Simulation summary

Ca5PuTe6 (C2/m, No. 12)
functional: HSE
computed smallest direct gap: 0.36 eV

La3IrGe2 (Pnma, No. 62)
functional: GGA-PBEsol
ρ_calc: 8.15 g/cm^3
decomposition energy ΔEd (compound minus competing phases): -12 meV/atom
electronic density of states at the Fermi level N(EF): 0.35 per eV per atom

α-quartz GeO2, complex formed by a N substitutional on O and an Y substitutional on Ge
functional: HSE
remark: N_O–Y_Ge(+3) can rearrange into a lower defect; N_O–Y_Ge(+3) may not be converged; N_O–Y_Ge can rearrange into a lower defect; the host may rearrange around N_O–Y_Ge(+2); a lower state of N_O–Y_Ge(+3) may be missing
(+2/+3) triple donor level above the valence band: 0.13 eV
(+2/+3) triple donor level below the conduction band: 5.34 eV

WNiRhIr (I-4m2), 193Ir Mössbauer spectrum
functional: r²SCAN
iridium isomer shift referenced to metallic iridium: 1.03 mm/s

CuTe(001) (Pmmn) with a Cr5B3(112) (I4/mcm) overlayer
functional: r²SCAN+rVV10
separation work: 2.35 J m⁻²
shortest interatomic distance across the interface: 2.41 Å
contact potential difference V_CPD: 0.214 eV

ZnVP2O7 (P-1, No. 2)
functional: r²SCAN+U
zinc 3d occupation number per atom: 10
Zn 3d-band center vs. VBM (occupied states): -7.40 eV
vanadium 3d occupation number per atom: 3.4
V 3d-band center vs. VBM (occupied states): -0.83 eV
phosphorus 3p occupation number per atom: 1.0
P 3p-band center vs. VBM (occupied states): -8.16 eV

KNbS2 (P63/mmc, No. 194)
functional: HSE06+SOC
Seebeck coefficient Sa of the undoped material at 900 K: -60 μV/K

Sr4BiPO (I4mm, No. 107)
functional: HSE
computed band gap: 1.7 eV

ScSb3Se6 (R-3m, No. 166)
functional: rev-vdW-DF2
remark: doubtful: the gap is so narrow that the bands may be crossed or inverted
computed band gap: 0.1 eV

CaLa8Co2 (C2/m, No. 12)
functional: r²SCAN
unscreened intraband plasma energy: 1.99 eV
lowest unscreened intraband plasma energy over electric-field directions: 1.76 eV
lowest bulk plasmon energy: 10.56 eV
plasmonic FOM (−Re ε/Im ε) at 633 nm: 0.26
solar-weighted absorptance of an optically thick sample: 38 %
visible light transmission (VLT) through a 10 nm film: 22 %

MgSb2Te4 (C2/m)
functional: r²SCAN+rVV10
incompressibility: 36 GPa

Li3MnCl6 (P21/c, No. 14)
functional: r²SCAN+U
me*: 20.00 m_e

Na2CdCl4 (Cmmm)
functional: MACE-MPA-0 (machine-learned potential)
volume per atom: 26 Å3/atom

VRu (Cmmm, No. 65)
functional: WC
computed band gap: 0.0 eV
observed: VRu (CsCl type, Pm-3m): band gap 0 eV (a metal, no gap)

CaPt3O6 (Cmmm, No. 65), electron transport
functional: r²SCAN+SOC
remark: The undoped crystal's own electrons and holes change the coefficient by 10 μV/K or more up to 10¹⁹ per cm³ at 300 K, up to 10²⁰ at 600 K and up to 10²¹ at 900 K, and the second set's often at heavier doping and lower temperature too. Those values, of which some even have their sign reversed, hang on the gap, and on giving electrons and holes the same relaxation time. r2SCAN usually makes a gap too narrow. HSE06 gives these bands a gap of 1.02 eV
thermopower at 300 K for a doping level of 1e+18 cm⁻³: 160 μV/K
thermopower at 300 K for a doping level of 1e+19 cm⁻³: -370 μV/K
thermopower at 300 K for a doping level of 1e+20 cm⁻³: -230 μV/K
thermopower at 300 K for a doping level of 1e+21 cm⁻³: -79 μV/K

orthorhombic SrBi2Ta2O9 (Cmc21, No. 36)
functional: r²SCAN
hull distance: 0.0 meV/atom
cohesive energy per atom: 6.02 eV/atom
ρ_calc: 8.66 g/cm^3
formation energy with SOC: -2.532 eV/atom
observed: density 8.801 g/cm³ (from XRD lattice parameters)

PtO2 (P63mc)
functional: r²SCAN+rVV10 and r²SCAN
Froehlich coupling parameter of the electron polaron: 0.372
electron polaron binding energy: 29 meV
effective mass of the electron polaron: 1.0 m_e
Frohlich coupling strength for holes: 0.762
binding energy of the hole polaron: 61 meV
polaron-renormalized hole effective mass: 4.5 m_e

Fe3RuIr12 (P4/mmm, No. 123)
functional: r²SCAN
computed band gap: 0.0 eV

amorphous HfAl2O5, In on Hf's site, mean over sites
functional: HSE
remark: this method missed its lab check; a learned potential made the glass; only 1 of 6 sites gave a value
vertical charge transition level above the VBM, charge -1 to 0: 0.01 eV
vertical CTL (-1 → 0) depth from the CBM: 5.88 eV
vertical charge transition level above the VBM, charge -1 to -2: 6.14 eV
vertical CTL (-1 → -2) depth from the CBM: -0.63 eV

Pt4GaBi5 (C2/m, No. 12)
functional: r²SCAN
average Bader volume per Pt atom: 21.8 Å³
average Bader volume per Ga atom: 11.5 Å³
average Bader volume per Bi atom: 29.4 Å³

Ba2OTe (P4/nmm, No. 129)
functional: GAM
computed band gap: 1.9 eV
observed: optical gap 2.93 eV (for light polarised perpendicular to c, at an unstated temperature, by optical absorption, on a thin flake of a single crystal)

KLa2TaO6 (C2/m, No. 12)
functional: r²SCAN
tantalum 5d occupation number per atom: 2.4
Ta 5d-band center vs. VBM (occupied states): -3.06 eV
oxygen 2p occupation number per atom: 4.8
O 2p-band center vs. VBM (occupied states): -1.63 eV

Sr2Pb4Te5S (C2/m, No. 12)
functional: r²SCAN
lowest zone-center optical phonon frequency (negative if imaginary): -25.07 cm-1

Mg2Ge (P-62m)
functional: r²SCAN
absorption cross section per particle volume (C_abs/V) for a small sphere immersed in water, 400 to 700 nm: 7.1 μm²/μm³
absorption cross section per particle volume (C_abs/V) for a small sphere immersed in water, 700 to 1350 nm: 2.6 μm²/μm³

NpP2S6 (P42/m, No. 84)
functional: r²SCAN+rVV10
electron effective mass in the ab plane: 4.7 m_e
c-axis electron effective mass: 33 m_e

SrNbP2O8 (C2/m)
functional: r²SCAN
lowest zone-center optical phonon frequency (negative if imaginary): 31.03 cm-1

Ge2Se3 (Cmc21, No. 36)
functional: r²SCAN+rVV10
G: 12 GPa
Young's modulus of elasticity: 31 GPa
observed: Ge2Se3 (amorphous): shear modulus 8.86 GPa (glass, listed for glass transition range)

ErAgP2Se6 (P-31c)
functional: r²SCAN+rVV10
electron effective mass in the ab plane: 1.0 m_e
c-axis electron effective mass: 5.5 m_e

K2Ni(CO3)2 (R-3m, No. 166)
functional: HSE
computed smallest direct gap: 4.83 eV

MgHf2ZrN (P4/mmm)
functional: r²SCAN
real part of the relative permittivity at 633 nm: 2.0
optical dielectric constant (imaginary part, 633 nm): 19

Co2In3 (C2/m, No. 12)
functional: r²SCAN
elastic stiffness C44: 39.5 GPa
elastic stiffness C55: 60.4 GPa
elastic stiffness C66: 21.3 GPa
elastic stiffness C15: 11.7 GPa
elastic stiffness C25: -2.3 GPa
elastic stiffness C35: -4.8 GPa

ZrTaSi (Pnma, No. 62)
functional: the Boltzmann equation for a metal (r²SCAN, scaled by Ziman's formula, with PBEsol's spin-orbit correction)
r2SCAN Ziman electron-phonon resistivity at 77 K, SOC-corrected where applicable: 4.23 μΩ cm